Néel temperature: theory against experiment

CrVMoO7 (P-1)
- calculated, r²SCAN+U: 19 K
- expt.: 26.5 K (for Cr, of the Cr moments, from the heat capacity, on a pressed pellet)

gaspéite (NiCO3)
- calculated, r²SCAN+U: 17 K
- calculated, r²SCAN+U fit to orders, Monte Carlo: 17 K
- expt.: 30 K
- expt.: 25 K (approximate)
- expt.: 25.2 K

spinel CdFe2O4 (Fd-3m)
- calculated, r²SCAN+U: 14 K
- expt.: 13 K (spinel)

KNiAsO4 (R-3)
- calculated, r²SCAN+U: 13 K
- expt.: 19.5 K

hexagonal CsMnF3 (P63/mmc)
- calculated, r²SCAN+U: 42 K
- expt.: 52.328 K (AFMR and EPR)

LiCoF4 (P21/c)
- calculated, r²SCAN+U fit to orders, Monte Carlo: 119 K
- calculated, r²SCAN+U: 119 K
- calculated, r²SCAN linear response, Monte Carlo: 142 K
- expt.: 150 K (by neutron diffraction, on a powder)

BaCoO2 (P3121)
- calculated, r²SCAN+U fit to orders, Monte Carlo: 177 K
- calculated, r²SCAN+U+rVV10 fit to orders, Monte Carlo: 181 K
- calculated, r²SCAN: 266 K
- expt.: 335 K (by magnetic susceptibility, on a powder)

pyrochlore Hg2Ru2O7
- calculated, r²SCAN: 40 K
- expt.: 107 K (pyrochlore, coincides with metal-insulator transition)